First-principles data

| Compound | Space group | Case | Theory | Remark | Result | experiment |
|---|---|---|---|---|---|---|
| CuNiI4 | C2 | - | HSE06 | - | computed band gap 1.01 eV | - |
| dicalcium hexaborate | P2₁/c | Si at the B position, site 4e at 0.01 0.25 0.99, in the growth that favours it most | r²SCAN with HSE06 band edges | - | energy of formation for net charge +1 with the electron chemical potential at the VBM -2.98 eV; energy of formation for net charge 0 with the electron chemical potential at the VBM 2.73 eV; energy of formation for net charge -1 with the electron chemical potential at the VBM 7.35 eV | - |
| Rb₃TlAu₆Se₅ | P31m | - | r²SCAN+rVV10 | - | average volume of rubidium atoms by Bader partitioning 27.2 Å^3; average volume of thallium atoms by Bader partitioning 36.6 Å^3; average volume of gold atoms by Bader partitioning 30.7 Å^3; average volume of selenium atoms by Bader partitioning 30.2 Å^3 | - |
| CaReO₃ | Imm2 | - | r2SCAN | - | average electron effective mass 0.95 m₀ | - |
| AgSn₂Sb₃ | Cc | - | r²SCAN+rVV10 | - | bulk modulus 47 GPa | - |
| Ba₃Ge₂Si₂ | Immm | +1.5% biaxial strain in the (001) plane | PBEsol | - | volume per atom 29.1 Å³ per atom | - |
| sodium zinc fluoride | Pnma | hole carriers | HSE06 + spin-orbit coupling | - | maximum power factor divided by relaxation time at room temperature 36 ×10¹⁰ W/(m K² s); maximum power factor divided by relaxation time at 600 K 64 ×10¹⁰ W/(m K² s); maximum power factor divided by relaxation time at 900 K 80 ×10¹⁰ W/(m K² s) | - |
| CdBeSe2 | Pmc21 | - | r2SCAN | - | centroid of the Cd-projected phonon DOS 104 cm-1; centroid of the Be-projected phonon DOS 423 cm-1; centroid of the Se-projected phonon DOS 155 cm-1 | - |
| Y₃Ir₇Zn₂ | R3̄m | - | r2SCAN | - | ΔHf -0.72 eV atom⁻¹ | - |
| CaFe₅O₇ | P2₁/m | - | r²SCAN+U shifted to the HSE06 gap | - | computed offset of the absorption onset above the band gap 0.39 eV; direct absorption edge (α = 10 μm⁻¹) 1.91 eV; α_direct at λ = 589 nm 1.5 per μm; ideal solar cell efficiency η (thickness L = 0.5 μm, direct absorption) 20.9 % | - |
| melt-quenched amorphous Si₀.₇₇Al₀.₂₃O₁.₅₄N₀.₂₃ | - | - | r2SCAN | a learned potential made the glass | computed bandgap with tail states 4.249 eV | - |
| InSc3Ag2 | P4/mmm | - | LDA (VWN) | - | density of states within about 0.2 eV of the Fermi energy 0.932 states/eV per atom | - |
| Be₂Sn₂P₃As | C2 | +2.4% biaxial strain in the (001) plane, other dimensions held | PBEsol | - | frequency of the lowest Γ-point optical mode (negative values denote imaginary frequencies) 93.57 cm-1 | - |
| IrSiTe | P2₁/c | hole carriers | HSE06 + spin-orbit coupling | - | thermoelectric power at room temperature and a carrier density of 1e+18 cm⁻³ 530 μV/K; thermoelectric power at room temperature and a carrier density of 1e+19 cm⁻³ 336 μV/K; thermoelectric power at room temperature and a carrier density of 1e+20 cm⁻³ 170 μV/K; thermoelectric power at room temperature and a carrier density of 1e+21 cm⁻³ 67 μV/K | - |
| ZnFeIrO₆ | P3̄1c | (101̄0) surface plane, terminated by FeO₂ (out of FeIrO₄) over IrO₂ (out of FeIrO₄) and Zn₂O₄ | r2SCAN | - | surface energy σ 1.21 J m-2 | - |
| ScGeSi | Cmcm | - | r2SCAN | - | ε2^inter(3 eV) 16; ε2^inter(5 eV) 10 | - |
| GeSi₁₁C₂ | R3m | -2.4% uniaxial strain along [0001] | r²SCAN+rVV10 | - | computed band gap 0.00 eV | - |
| LaPtGa₂ | Cmcm | - | r2SCAN | - | absorption cross section per particle volume (C_abs/V) for a small sphere immersed in water, 400 to 700 nm 18 μm²/μm³; absorption cross section per particle volume (C_abs/V) for a small sphere immersed in water, 700 to 1350 nm 6.4 μm²/μm³ | - |
| 2H-WSe2 | P63/mmc | N on Se's site next to Ta on W's site | HSE06 | - | binding energy (energy cost of separating the pair) for (N_Se–Ta_W)⁰ formed from N_Se⁰ + Ta_W⁻ + h⁺ 0.41 eV; binding energy (energy cost of separating the pair) for (N_Se–Ta_W)⁻ formed from N_Se⁰ + Ta_W⁻ 0.06 eV; binding energy (energy cost of separating the pair) for (N_Se–Ta_W)²⁻ formed from N_Se⁻ + Ta_W⁻ -0.44 eV | - |
| CrPt₉Sn₂ | P4/mmm | - | r2SCAN | - | tin 5p occupation number per atom 2.5; barycentre of the filled part of the Sn 5p band referenced to the Fermi energy -5.36 eV | - |
| Zr₃Bi₂Ga | Cmcm | - | r²SCAN+SOC | doubtful: it includes the strain energy of another functional's geometry | ΔHf -0.35 eV atom⁻¹ | - |
| rock-salt YSe | Fm-3m | (110) surface, ending in half a plane of YSe over YSe | r2SCAN | - | surface energy σ 0.81 J m-2 | - |
| niobium tetratelluride | P4/mcc | - | r2SCAN | - | volume per atom 30.3 Å³ per atom | volume 27.67 Å³/atom (diffraction) |
| ScRuIrSi | F-43m | - | r2SCAN | - | computed band gap 0.00 eV | - |
| Fe₂InBr₆Cl₂ | P1 | - | r²SCAN+U+rVV10 | - | E above hull 143 meV atom⁻¹; calculated density 3.68 g/cm³ | - |
| tetragonal yttrium dicarbide | I4/mmm | - | r2SCAN | - | ρ × λ (worst axis) 12.4 ×10⁻¹⁶ Ω m² | - |
| BaAg2In2 | C2/c | - | r2SCAN | - | shortest Ag–In distance 2.79 Å; shortest Ba–Ag distance 3.39 Å | - |
| W₄NiGaC₂ | P6̄m2 | - | HSE12s | - | volume per atom 12.7 Å³ per atom | - |
| Zr₂AgSi | P4/mmm | - | HSE06 | - | frequency of the lowest Γ-point optical mode (negative values denote imaginary frequencies) 91.12 cm-1 | - |
| Ba₆SrZr(BO₃)₆ | R3̄ | Li at the Sr position | DD-RSH-CAM | further charges may be stable | (-/0) defect level above the top of the valence band 2.40 eV; (-/0) defect level below the bottom of the conduction band 5.57 eV | - |
| Pr₅Si₂O₈(SeO₃)₃F | P1̄ | P at the Si position, site 2i at 0.12 0.72 0.38 | r²SCAN with HSE06 band edges | - | zero-phonon line (ZPL) for hole capture at q = 0 3.73 eV; reorganization energy for hole capture by the q = 0 defect 2.28 eV; ⟨ħω⟩ (h⁺ capture, initial q = 0) 39 meV; Huang–Rhys factor (lower bound) for hole capture in the 0 charge state 58.8; classical hole capture barrier (q = 0) 0.23 eV; vertical emission energy for radiative hole capture by the 0 state 1.45 eV | - |
| AlMo₄Se₈ | F4̄3m | - | r2SCAN | - | principal EFG component Vzz at the Al site 0.17 ×10²¹ V/m²; EFG asymmetry (Al) 0.34; Al NQCC (absolute value) 0.602 MHz; max. NQR freq. (Al) 0.177 MHz; principal EFG component Vzz at the Mo site -2.42 ×10²¹ V/m²; EFG asymmetry (Mo) 0.67 | - |